composition & method & cell volume V \\
\hline
WO3 (HT (tetragonal, P4/nmm), P4/nmm, Z = 2, 1200 K) & experiment & 110.7 Å³, or 13.83 Å³ per atom \\
Cs2TaCl6 (Fm-3m, Z = 4, 200 K, diffraction) & experiment & 1084 Å³, or 30.10 Å³ per atom \\
Ba2YInTe5 (Cmc21, Z = 4, 153 K, diffraction) & experiment & 1278 Å³, or 35.49 Å³ per atom \\
Sr5Nb4O15 (P-3c1, 48 atoms per cell, 293 K, diffraction) & experiment & 638.6 Å³, or 13.30 Å³ per atom \\
BaCuTeF (P4/nmm, Z = 2, cell quoted from ICSD entry 245624) & experiment & 183.9 Å³, or 22.98 Å³ per atom \\
RbBF4 (Pnma, Z = 4, diffraction) & experiment & 374.5 Å³, or 15.61 Å³ per atom \\
Na3Sn2ClF6 (R-3c, hexagonal axes, 72 atoms per cell, 296 K, X-ray diffraction) & experiment & 1242 Å³, or 17.24 Å³ per atom \\
CuZn (CsCl type, Pm-3m, Z = 1) & experiment & 25.57 Å³, or 12.78 Å³ per atom \\